Calculated properties

As measured, unstrained FeF3 (rhombohedral, R-3c) has an ordered moment of 4.45 μB (for Fe, neutron diffraction). HSE03 gives rhombohedral FeF3 [R-3c] (+1.5% biaxial strain in the (0001) plane) a largest spin moment on one atom of 4.131 μB.
DFT-r2SCAN gives orthorhombic AuSiAs [Pca21, #29] a formation energy of 0.0 eV per atom.
optB88-vdW predicts that CsCl-type RhMg (remark: doubtful) has a density of states within about 0.2 eV of the Fermi level of 0.611 states/eV per atom and a mean Fermi velocity of 5.981 10⁵ m/s.
In experiments on BP (F-43m), the Vickers hardness is 29 GPa (polycrystal, load 4 N, Vickers) and the Debye temperature is 975 K (adamantine, single crystal). PET-OMAD-S (machine-learned potential) gives zinc blende boron phosphide a Vickers hardness (empirical estimate) of 20.15 GPa, a longitudinal speed of sound in a polycrystal of 10.59 km/s, a transverse speed of sound in a polycrystal of 6.662 km/s and an elastic Debye temperature of 966.3 K.
Experimentally, unstrained AgInO2 (R-3m) has a volume of 14.63 Å³/atom (diffraction). DFT-PBEsol gives delafossite silver indium oxide [R-3m, #166] (ε_biax = -0.5% in the (0001) plane) a volume of 14 Å³ per atom.
Experiment gives unstrained AlP (F-43m) a zone-centre TO phonon of 54.6 meV (300 K). PET-OMAD-S (machine-learned potential) gives zinc-blende AlP [F-43m] (+1.6% biaxial strain in the (110) plane, other dimensions held) (remark: without LO-TO splitting) a highest zone-center phonon of 416 cm⁻¹.
DFT-r2SCAN predicts that YNi4Zn [P-6m2] has a density of 7.85 g/cm³, a cohesive energy of 4.37 eV/atom and a states at Fermi level of 0.81 per eV per atom.
DFT-r2SCAN predicts that hexagonal Ta2TiC3 [P63/mmc, #194] has a formation energy of -0.8 eV per atom.
DFT-PBEsol gives monoclinic TiMgHo2O6 [P21/m, #11] a density of 7.48 g/cm³.
DFT-r2SCAN gives cubic MgKAsO3 [P213, #198] a magnetic moment of 0.0 μB per atom.
r2SCAN+rVV10 gives RaThTe4 [P21] a formation energy of -1.4 eV per atom.
GW (G0W0@PBE) predicts that Ca4TeS3 [Pm-3m] has a calculated band gap of 3.5 eV.